r²SCAN+rVV10 with HSE06 band edges gives MgO(100) (Fm-3m) on top of MoO₃(100) (Pnma) a valence-band edge of the film above that of the substrate of 1.91 eV and a conduction-band edge of the film above that of the substrate of 5.40 eV.
r²SCAN+rVV10 predicts that MnNH in P4/nmm has a mass per unit volume of 3.90 g/cm3, an E_hull (compound itself excluded from the hull) of 84 meV per atom and a cohesive energy Ec of 3.97 eV atom⁻¹.
DFT (r2SCAN) gives SnIn₆Mg₂ in C2/m a R at λ = 450 nm of 86 %, a R at λ = 550 nm of 86 %, a R at λ = 633 nm of 86 % and a R at λ = 650 nm of 85 %.
DFT (r2SCAN) gives Al₁₂Rh₄Eu₃ in P6₃/mmc a volume-normalized absorption cross section of a small nanosphere in water (400–700 nm) of 12 μm²/μm³ and a volume-normalized absorption cross section of a small nanosphere in water (700–1350 nm) of 5.7 μm²/μm³.
r²SCAN+rVV10 gives a HgMgSe₂(01-18) slab in R3m (MgSe (out of HgMgSe2) termination above HgMgSe2, from the bulk band edges) a surface electron affinity χ of 5.35 eV.
TPSS predicts that Bi₂Mg₂NaRb in P4mm has a mean atomic volume of 34.7 Å^3/atom.
DFT (r2SCAN) predicts that Ni₅Co₇ in Pmm2 has a Co–Co nearest-neighbor distance of 2.45 Å and a Ni–Ni nearest-neighbor distance of 2.46 Å.
r²SCAN on a learned potential's paths predicts that Srᵢ diffusion in Sn₂Sr₃O₇ in Cmcm (ion charge: 2, path: the easiest) has an activation energy for migration of 1.12 eV.
r²SCAN shifted to the HSE06 gap gives Bi₂Na₃SbS₆ in C2/m a long-wavelength index of refraction of 2.93, a high-frequency dielectric constant of 8.60, a refractive index at a wavelength of 589 nm of 3.37, a Δn (long-wavelength limit) of 0.255, a birefringence at 589 nm of 0.370 and an optical absorption edge at 1 μm⁻¹ (direct transitions only) of 2.26 eV.
r²SCAN+rVV10 gives monolayer h-BN in contact with NiSi₂(111) a work of adhesion W_adh for rigid separation of 0.297 J m⁻², a vertical separation dz at the interface of 3.399 Å, a WF of the contact of 4.638 eV and a sheet-induced vacuum level shift of -0.470 eV.
DFT (r2SCAN) predicts that ZnPd₇Ca₂P₃ in I-4m2 has a Re εr at 633 nm wavelength of 0.26 and an optical dielectric constant (imaginary part, 633 nm) of 14.
r²SCAN with HSE06 band edges predicts that lanthanum substituting for barium in Hf₂Ba₃O₇ in I4/mmm (site 4e at 0 0 0.19) (remark: further charges may be stable) has a number of unpaired electrons in the +1 charge state of 0.00 and a number of unpaired electrons in the 0 charge state of 1.
r²SCAN+rVV10 predicts that In₂Ag₂TeSe₃ in C2 has a B/G ratio of 4.02, a longitudinal speed of sound of 3.41 km s⁻¹, a S-wave velocity VS of 1.48 km s⁻¹, a Debye-averaged speed of sound of 1.67 km s⁻¹, a characteristic Debye temperature Θ of 162 K and a minimum phonon thermal conductivity of 0.38 W/(m K).
DFT (r2SCAN) gives MnCa₂Ge₂ in C2/m an elastic constant C44 of 43.8 GPa, an elastic constant C55 of 48.5 GPa, an elastic constant C66 of 48.7 GPa, an elastic constant C15 of -3.2 GPa, an elastic constant C25 of 4.3 GPa and an elastic constant C35 of -4.2 GPa.
DFT (r2SCAN) gives HfZnTeO₆ in P-31c a mean atomic volume of 11.8 Å^3/atom.
DFT (r2SCAN) gives ZnY₂GeO₆ in I-42m an E_f of -2.71 eV atom⁻¹.
DFT (r2SCAN) gives Zn₂Ba₂Si₃ in Cmcm a Si–Si nearest-neighbor distance of 2.36 Å, a minimum zinc–silicon bond distance d_min of 2.53 Å, a minimum barium–zinc bond distance d_min of 3.27 Å and a minimum barium–silicon bond distance d_min of 3.29 Å.
r²SCAN+rVV10 predicts that CrKAs₂OSe₆ in C2 has a ⟨V_Bader⟩(K) of 24.0 Å3, a ⟨V_Bader⟩(Cr) of 10.8 Å3, a ⟨V_Bader⟩(As) of 15.8 Å3, a ⟨V_Bader⟩(O) of 16.9 Å3 and a ⟨V_Bader⟩(Se) of 34.2 Å3.
DFT (r2SCAN) gives HoSeO₃Cl in Pnma (at 600 K) a phonon frequency below which 50% of the heat is carried for a grain size of 100 nm of 46 cm⁻¹ and a phonon frequency below which 90% of the heat is carried for a grain size of 100 nm of 202 cm⁻¹.
DFT (r2SCAN) gives PtRuZr₂Sb₂ in I-42d an ab-plane effective electron mass of 1.0 m₀ and an electron effective mass along [001] of 2.1 m₀.
DFT (r2SCAN) gives Cs2AgBiBr6 in Fm-3m a theoretical direct band gap of 2.705 eV. Experiment gives Cs2AgBiBr6 (Fm-3m) a smallest direct gap of 2.5 eV (film, optical absorption).
DFT (r2SCAN) gives Yb5Re2O12 in C2/m a zz component of the Re electric-field-gradient tensor in its principal axis system of 31.5 ×10²¹ V/m², a quadrupole asymmetry parameter for rhenium of 0.53, an abs(CQ) for Re of 1475 MHz and a maximum rhenium nuclear quadrupole resonance (NQR) frequency of 422 MHz.
r²SCAN+rVV10 predicts that 1L-CaI₂/1L-Bi₂Te₂Se has an interlayer adhesion energy of 9.65 meV/Å², an interfacial distance of 3.80 Å and an interface dipole of -0.0814 eV.
r²SCAN+D4 gives Bi₄Se₃S₃ in R3m an E_f of -0.44 eV atom⁻¹.
r²SCAN shifted to the HSE06 gap gives Sr3CrN3 in Cmcm a theoretical offset of the absorption onset above the band gap of 0.00 eV, an optical absorption edge at 10 μm⁻¹ (direct transitions only) of 1.93 eV, a direct contribution to the absorption coefficient at 589 nm of 9.6 per μm and a η_max of an ideal 0.5 μm thick solar cell (direct transitions only) of 31.7 %.
DFT (r2SCAN) predicts that GaFeNb in Imma has an average interband ε₂ between 800 and 2500 nm of 39.
DFT (r2SCAN) predicts that Y₃S₄ in I-43d has a mean atomic volume of 20.6 Å^3/atom.
DFT (r2SCAN) gives Ga₂Zn₃Mg₂ in C2/m a λ at the reflectance dip of 650 nm and a reflectivity at the dip of 67 %.
hybrid DFT (HSE06) gives HfMnN₂ in P3m1 (remark: doubtful: a missing or small moment may come from starting with too little spin, or none) a minimum optical phonon frequency ω_min at the Γ point (imaginary modes negative) of 187.7 cm⁻¹.
DFT (r2SCAN) predicts that BiSc₂Y₂P in I4mm has a number of electrons in occupied 6p states per Bi atom of 3.8, a centroid of the occupied Bi 6p PDOS (EF = 0) of -3.14 eV, a number of electrons in occupied 3p states per P atom of 4.0 and a centroid of the occupied P 3p PDOS (EF = 0) of -3.57 eV.
r²SCAN+U gives VNbCrO₆ in P4₂nm an electron effective mass m* of 1.60 m₀.
hybrid DFT (HSE06) gives UErCa₂O₆ in R3 (remark: 4f moments left out) a magnitude of the largest U magnetic moment within atomic spheres of 0.88 μB.